crystal; symmetry; case; method; remark; result; experimental value
Li₄TeI₂; P-3m1; -; r2SCAN+rVV10; -; "crystal density 3.56 g/cm³; E_hull (compound itself excluded from the hull) 80 meV/atom; atomization energy per atom 2.90 eV per atom"; -
Zr4O2N3F3; P1; -; r2SCAN+D4; -; volume 12 Å³ per atom; -
Sn₂NaP₂; R-3m; -; rev-vdW-DF2; -; formation energy per atom -0.3 eV per atom; -
MnFeGe; P4/nmm; -; r²SCAN; -; "crystal density 7.49 g/cm³; E_hull (compound itself excluded from the hull) 25 meV/atom; atomization energy per atom 4.06 eV per atom; total DOS at the Fermi energy 0.53 per eV per atom"; -
Na5C3N6; Im-3m; neutral N-on-C antisite, 28-atom cell; GGA-PBE; doubtful: the average over energy may be far from the value at the Fermi level itself, and can even change the other way; density of states within about 0.4 eV of the Fermi energy 0.211 states/eV per atom; -
strontium difluoride; P-62m; -; r²SCAN; -; magnetic moment 0.0 μB per atom; -
layered perovskite TiLaNaO₄; -; -; r²SCAN; -; "crystal density 4.91 g/cm³; E_hull (compound itself excluded from the hull) -1 meV/atom; atomization energy per atom 6.25 eV per atom"; -
beta-cristobalite silicon(IV) oxide; I-42d; +2.25% biaxial strain in the (001) plane; GW (G0W0 from PBE); -; calculated bandgap energy 8.9 eV; unstrained SiO2 (α-quartz, P3121): band gap = 8.9 eV
B2 cobalt monoaluminide; Pm-3m; +1.5% biaxial strain in the (111) plane; PET-MAD-S 1.6 (machine-learned potential); -; volume 12 Å³ per atom; -
Pb2MoO5; P4mm; -; r²SCAN; -; formation energy per atom -1.7 eV per atom; Pb2MoO5 (C2/m): formation enthalpy = -1274 kJ/mol (298.15 K, solution calorimetry)
Ti4Rh; I4/m; -; GGA-PBE; -; volume 16 Å³ per atom; -
ordered Sn₀.₁₂₅Si₀.₈₇₅; P-43m; -; r²SCAN; doubtful: it includes the strain energy of another functional's geometry; formation energy per atom 0.1 eV per atom; -
Ta₂CaH₆; I4/mmm; element: H; PET-MAD, harmonic (on a structure that the potential relaxed and DFT didn't); -; "lowest zone-center optical phonon frequency (MLIP, imaginary shown as negative) 137 cm⁻¹; ω_max(Γ) (MLIP, no LO-TO splitting) 1413 cm⁻¹; lowest cell-doubling zone-boundary phonon frequency (MLIP, imaginary modes shown as negative) 54 cm⁻¹; MLIP minimum phonon frequency ω_min (negative if imaginary, otherwise 0) 0 cm⁻¹; upper limit of the phonon spectrum predicted by an ML potential 1416 cm⁻¹; ⟨ω_ph⟩ (ML potential) 876 cm⁻¹"; -
Tl4BS3Br; Cm; -; GGA-PBEsol; -; formation energy per atom -0.4 eV per atom; -
SrSnMoO6; P312; neutral O vacancy, 27-atom cell; GGA-PBEsol; -; "calculated largest energy gap near the Fermi level 1.444 eV; calculated gap between the highest occupied and lowest unoccupied levels 0.737 eV"; -
Bi₃SbSeTe₅; Pm; two-dimensional (2D) nanosheet, 2 layers; PBE+D3(BJ); -; energy of cleavage 0.4 J/m2; -
WAgF₈; P6₃mc; -; r2SCAN+U+rVV10; -; "crystal density 5.37 g/cm³; E_hull (compound itself excluded from the hull) 69 meV/atom"; -
B6N5P; Cm; -1.2% biaxial strain in the (001) plane; GGA-PBE; doubtful; hole eff. mass (directional harmonic avg.) 0.326 m_e; -
PbHgS2; P3m1; -; r²SCAN; -; electron effective mass 0.20 m_e; -
Li₈Sb₂O₁₀; P-1; -; the RPA on the volume (on PBEsol's orbitals); -; volume in the random-phase approximation 9.43 Å³ per atom; -
AlB2-type yttrium diboride; -; -1.2% biaxial strain in the (0001) plane; MACE-MPA-0 (machine-learned potential); -; "strain energy per atom 4.283 meV/atom; average in-plane normal stress (+ tensile, − compressive) -4.845 GPa"; -
zinc monoselenide; -; -2% biaxial strain in the (111) plane; Stillinger-Weber (force field); without LO-TO splitting; highest optical phonon frequency at Γ 346 cm⁻¹; unstrained ZnSe (zinc blende, F-43m): highest zone-centre phonon = 205 cm⁻¹ (powder, 300 K, Raman scattering)
CuSb₂; Pa-3; -; r2SCAN, for the best-conducting or the mean polarisation; -; lowest plasmon excitation energy (polarization-averaged or polarized along the best-conducting direction) 15.96 eV; -
SnMg₂P₂; P-3m1; -; r²SCAN; -; magnetic moment 0.0 μB per atom; -
CaCu5-type Cu₅Y; P6/mmm; -; r²SCAN; -; "density of states within about 0.2 eV of the Fermi energy 0.518 states/eV per atom; Drude ħω_p (rms average over x, y and z) 6.041 eV; unscreened plasma energy in the basal plane 4.900 eV; Drude ħω_p (c-axis component) 7.839 eV; (ρλ)_avg over directions 9.673 10⁻¹⁶ Ω m²; ρλ figure of merit for basal-plane transport 13.49 10⁻¹⁶ Ω m²"; -
2H-niobium(IV) sulfide; P6₃/mmc; two-dimensional (2D) nanosheet, 1 layer; PBE+D3(BJ); -; energy of cleavage 0.5 J/m2; -
Na₂CsAs; Fm-3m; -; r²SCAN; -; calculated bandgap energy 1.2 eV; -
La₂OSeF₂; R-3m; -; r2SCAN+rVV10; -; volume 18 Å³ per atom; -
anti-litharge copper monoiodide; -; -; r2SCAN, averaged at 300 K; -; average hole effective mass 0.77 m_e; CuI (γ, F-43m): hole mass = 1.4 m_e
zinc monoxide; -; -1.6% biaxial strain in the (0001) plane; rigid-ion Morse (force field); -; "strain energy per atom 3.737 meV/atom; average in-plane normal stress (+ tensile, − compressive) -3.300 GPa"; -
ordered In₀.₅Ga₀.₅N; P-4m2; -2.4% uniaxial strain along [001]; GGA-PBEsol; -; "C33 206.0 GPa; C44 105.6 GPa; strain energy per atom 2.870 meV/atom; polycrystalline Poisson's ratio ν (Hill average) 0.306; longitudinal wave speed c_L in a polycrystal 6.234 km s⁻¹; transverse sound velocity v_t of the polycrystalline aggregate 3.295 km s⁻¹"; -
PON; Cc; -; r²SCAN; -; E_hull (compound itself excluded from the hull) -53 meV/atom; -